Computed values

At the r²SCAN+U level, FeSr2AsO6 (space group Fm-3m) (evaluated at temperature T = 300 K) shows a median free path (heat carriers) of 7.3 nm, a median speed (heat carriers) of 3.7 km/s and a median lifetime (heat carriers) of 2.7 ps.
Measurements on Y2C (R-3m) find a work function of 2.9 eV (polycrystal, photoelectron spectroscopy). According to PBEsol, the (001) facet of Y2C (space group Fd-3m) (5.1 Å slab) has a work function of 2.85 eV.
According to r²SCAN+rVV10, a Pd (110) contact to monolayer Sb2Te3 (remark: the sheet didn't stay whole) has a unrelaxed work of separation of 3.808 J/m², a spacing of 1.523 Å, a work function of the contact of 4.845 eV and a change of vacuum level on adding the sheet of -0.120 eV.
At the PET-MAD-S 1.6 (machine-learned potential) level, Hf5TeS3 (space group Cm) shows a lowest optical phonon at the zone centre (negative if imaginary) of 80.99 cm⁻¹.
At the r²SCAN level, Pt2Rh (space group Immm) shows a shear modulus of 98.5 GPa, a Young's modulus of 261 GPa, a Poisson ratio of 0.32, a density of 18.3 g/cm³, a hydrostatic bulk modulus of 246 GPa and a universal anisotropy index of 0.56.
At the r²SCAN+rVV10 level, VCu2Rb2Te4 (space group C222) shows a quadrupole coupling size (V) of 1.95 MHz, a highest NQR line (V) of 0.414 MHz, a field gradient Vzz (Te) of 10.5 ×10²¹ V/m² and a field gradient's asymmetry (Te) of 0.50.
At the r²SCAN level, GaCuPdBa (space group R3m) (-3% (0001) biaxial strain) shows a lowest optical phonon at the zone centre (negative if imaginary) of 53.04 cm⁻¹.
At the r²SCAN level, MoV2Sr3Ge3 (space group Pmma) (remark: the magnetic order is undecided) shows a net moment of 0.01 μB/atom.